Calculated properties

crystal; symmetry; system; functional; remark; result; experimental value
monoclinic Sb2S3 (antimony(III) sulfide); C2/m; 2D sheet, 1L; PBE; -; surface electron affinity χ 4.60 eV; -
Rb2GeF6; P-3m1; -; PBE; -; formation energy -2.74 eV atom⁻¹; -
L11 PtCu; -; under uniaxial strain of +1.5% in the [0001] direction; SevenNet-0 (machine-learned potential); -; lowest optical-branch frequency at the BZ center (negative for an imaginary mode) 95.26 cm-1; -
KCuTe; P4/nmm; -; LDA; doubtful; "relative permittivity εr (electronic contribution, averaged over directions) 8.443; polarization-averaged long-wavelength refractive index 2.906"; -
trigonal BaAlSiH; P3m1; under uniaxial strain of -0.8% in the [0001] direction; GW (G0W0 from PBE); -; calculated electronic band gap 1.05 eV; -
B1 strontium monosulfide; -; +1.5% biaxial strain parallel to (111); LDA; -; volume 26.1 A^3/atom; unstrained SrS (Fm-3m): volume 27.26 Å³/atom (diffraction)
Cr3F7; C2/m; -; r2SCAN+U; -; formation energy -2.81 eV atom⁻¹; -
monoclinic ordered ScVAl0.5Ga0.5As; P21; 2:2 superlattice; PBEsol; -; volume 16.2 A^3/atom; -
NiRhAl; P3m1; -; PBE; -; formation energy -0.37 eV atom⁻¹; -
tetragonal La3Ge2N3O4; I-4m2; -; PBE; -; calculated minimum direct energy gap 0.920 eV; -
RbNaSiO3; Aea2; -; HSE06; -; calculated electronic band gap 5.19 eV; -
hexagonal lanthanum(III) oxide; -; under uniaxial strain of -1% in the [11-20] direction; PET-MAD-S 1.6 (machine-learned potential); -; "strain energy per atom 0.333 meV per atom; σ_uniaxial (tensile > 0) -0.635 GPa"; -
RhIrP; F-43m; -; r2SCAN; -; r2SCAN resistivity of a square wire of width 8 nm at room temperature 14.2 μΩ-cm; -
BaSi2O5; Pmn21; face: (0 1 0); PET-OMat, on slabs that it relaxed and DFT didn't; -; "area-weighted surface energy ⟨γ⟩ from the Wulff construction (MLIP-relaxed slabs, no DFT relaxation) 0.75 J m-2; A_hkl/A_total of the dominant {hkl} form in the Wulff construction (MLIP-only slab relaxation) 49 %; flatness of the Wulff polyhedron from surface slabs optimised solely by an ML potential 2.19; elongation of the equilibrium crystal shape from slabs relaxed only with a machine-learning interatomic potential 1.03; Wulff shape sphericity from slabs relaxed only with a machine-learned potential 0.81; relative area of {010} on the equilibrium crystal shape (ECS), from slabs optimised with an ML interatomic potential alone 49 %"; -
tetragonal LaSi2 (lanthanum disilicide); I4/mmm; -; r2SCAN; -; "density of states within about 0.2 eV of the Fermi energy 0.399 states/eV per atom; average Fermi velocity 7.531 10⁵ m/s"; -
trigonal MoTeSO8; P3m1; -; HSE06; -; calculated electronic band gap 2.76 eV; -